Simulation summary

crystal; symmetry; case; theory; remark; volume per atom [Å³/atom]; observed
Ca2NbO6V; No. 2; -; r²SCAN+U; -; 11.7; -
Pt8W; No. 139; -; HSE06; -; 15.1; -
CoGa2; No. 123; -; r2SCAN; -; 14.6; -
Cu4In2Sn; No. 166; at 6 GPa; PET-OMAD-S (machine-learned potential); -; 15.8; -
B2 AuLu; No. 221; -; r2SCAN; -; 21.5; volume 21.35 Å³/atom (diffraction)
CdGeSe4Zn; No. 82; -3% biaxial strain in the (001) plane; MACE-MPA-0 (machine-learned potential); -; 26.1; -
Y6P5Te; C2/m; -; r2SCAN; -; 23.9; -
CuS3SnY; No. 11; -; PBEsol; -; 20.7; -
ordered Ga0.75Al0.25P0.5Sb0.5; No. 156; +2% uniaxial strain along [11-20]; optPBE-vdW; -; 25.9; -
ordered Mo0.5W0.5Se2; No. 187; -; vdW-DF-C09; -; 20.5; -
BaLi2Te2; No. 164; -; r2SCAN; -; 31.6; -
Hf2Nb3Mo; Cmmm; -; r2SCAN; -; 18.9; -
Mn2Sb2Yb; No. 164; -; rVV10; "not the ground state; doubtful: it relaxed to a cell whose proportions differ from the given one's by over 8%"; 24.6; volume 26.35 Å³/atom (diffraction)
Pb2I3Br; P-3m1; -; r²SCAN-L; -; 36.5; -
Hf2SbSc; No. 63; -; r2SCAN; -; 23.0; -
K2TaBr6; Fm-3m; +0.75% biaxial strain in the (001) plane; PET-MAD-S 1.6 (machine-learned potential); -; 31.9; -
CuTa2V; No. 131; -; r²SCAN+D3(BJ); -; 15.3; -
Al2BaRh; No. 63; -; r2SCAN; -; 23.9; -
MgPd3; Pmmn; -; r2SCAN; -; 15.3; -
AsClMg4Se2; No. 139; -; HSE06; -; 20.7; -
KFeO2; Pbca; -; r2SCAN; -; 15.4; volume 15.55 Å³/atom (diffraction)
Ta5NbC6; C2/m; -; r2SCAN; -; 11.1; -
BiTi; No. 194; started as P63/mmc; PBEsol; -; 22.8; -
CrxMn1−xSi (x = 0.5); No. 198; random mixed crystal; r2SCAN; -; 12.0; -
NiRh4Pt5; Pmmm; -; r2SCAN; -; 14.3; -
AlCdSbSe; No. 160; -; r2SCAN; -; 29.1; -
AgLa3; No. 123; -; r2SCAN; -; 32.2; -
scandium orthotantalate (ScTaO4); No. 30; -; r2SCAN; -; 11.7; -
Pt5Sn; No. 12; no spin; r2SCAN; -; 16.0; -
NiGeP; Pmn21; -; r2SCAN; -; 14.4; -
LaCuAl2Ga; I4mm; -3% biaxial strain in the (001) plane; LDA; -; 17.9; -
cobalt orthoarsenate (Co3(AsO4)2); No. 14; -; r²SCAN+U; -; 11.2; -